Crystal & Symmetry & System & measured & Method & Remark & Result \\
\hline
orthorhombic GaSi$_{3}$Y$_{2}$ & Imm2 & - & - & DFT (r2SCAN) & - & Drude plasma energy ħΩ_p 4.52 eV; rms electron group velocity at E$_{F}$ 6.61 ×10⁵ m/s; figure of merit ρ$_{0λ}$ 17.6 ×10⁻¹⁶ Ω m²; minimum plasma energy ħω_p 3.89 eV; ħω_p (max) 5.32 eV; ρ × λ (best axis) 13.6 ×10⁻¹⁶ Ω m² \\
Al5SbSi2Te4 & C2/m & - & - & hybrid DFT (HSE06) & - & calculated direct band gap 1.38 eV; calculated band gap including spin-orbit coupling 1.30 eV \\
tetragonal Se$_{2}$Sr & I4/mcm & - & - & r²SCAN+rVV10 & - & root-mean-square displacement of Sr along one axis at 0 K 0.044 Å; root-mean-square displacement of Se along one axis at 0 K 0.046 Å \\
VPd2Cu & Fmmm & - & - & MACE-MPA-0 (machine-learned potential) & - & average volume per atom 14.0 Å³ per atom \\
tetragonal AmO$_{4}$Rb$_{2}$ & I4/mmm & - & - & r²SCAN shifted to the HSE06 gap & - & ordinary-ray index of refraction at a wavelength of 589 nm 2.66; c-axis refractive index at 589 nm 2.21 \\
monoclinic C$_{10}$H$_{16}$Cl$_{6}$ & C2/c & - & - & r²SCAN+rVV10 & - & ratio of bulk to shear moduli (K/G) 2.33; longitudinal sound velocity 3.56 km/s; transverse sound velocity 1.86 km/s; Debye sound velocity v$_{D}$ 2.08 km/s; Debye temperature θ$_{D}$ 278 K; minimum phonon thermal conductivity 0.82 W/(m K) \\
ErSH & P-6m2 & - & - & DFT (r2SCAN) & - & net magnetic moment μ 1.00 μB per atom \\
monoclinic IrO$_{5}$SrZn & C2/c & - & - & DFT (r2SCAN) & - & electron effective mass m$_{n}$* (density of states) 2.3 m₀; N$_{C}$ (300 K) 9e+19 cm⁻³; CB1–CB2 separation within the CBM spin channel 0.02 eV; effective hole mass 3.7 m₀; m*$_{DOS}$,h 8.0 m₀; VB effective density of states at 300 K 5.7e+20 cm⁻³ \\
Y4Te3S & Cmmm & - & - & r²SCAN+rVV10 & - & density of states at the Fermi level with spin-orbit coupling 0.37 per eV per atom \\
tetragonal RhTa & P4/mmm & - & - & DFT (r2SCAN) & - & CIELAB lightness L* 81; CIELAB a* (+ red, − green) -4; CIE b* 0.00; chroma (C*$_{ab}$) 4 \\
orthorhombic In$_{6}$Li$_{2}$Na & Immm & - & - & DFT (r2SCAN) & - & formation energy per atom -0.25 eV atom⁻¹ \\
rhombohedral Cl$_{6}$LiNb & R$\bar{3}$ & Li$_{i}$, at the allowed chemical potentials that minimize its formation energy & - & r²SCAN+rVV10 with HSE06 band edges & further charges may be stable; The perfect crystal gains by a distortion that a defect or a carrier set off in another calculation, so it is probably unstable at 0 K, and these numbers are for the undistorted form & ΔE$_{f}$(q = +1) with the Fermi energy at the VBM -2.49 eV; ΔE$_{f}$(q = 0) with the Fermi energy at the VBM -0.07 eV \\
tetragonal Ba$_{2}$F$_{2}$O & P4$_{2}$/mcm & - & - & DFT (r2SCAN) & - & formation energy relative to the convex hull 100 meV/atom; cohesive energy (E$_{coh}$) 5.25 eV atom⁻¹; mass density 4.38 g/cm³ \\
zincblende SZn & F$\bar{4}$3m & Ta diffusing interstitially, q=+4, unpaired electrons: 1 & - & DFT (r2SCAN) & In r2SCAN a form with the displaced host atom further from the guest, or the host further rearranged, lies up to 0.2 eV below the lowest compact form & E$_{mig}$ for 3D diffusion 1.05 eV \\
monoclinic O$_{7}$Rb$_{2}$U$_{2}$ & P2$_{1}$/c & - & volume 17.53 Å³/atom (diffraction) & DFT (r2SCAN) & - & average volume per atom 17.9 Å³ per atom \\
rhombohedral KRhTe$_{2}$ & R$\bar{3}$m & - & - & r²SCAN+rVV10 & - & formation energy per atom -0.73 eV atom⁻¹ \\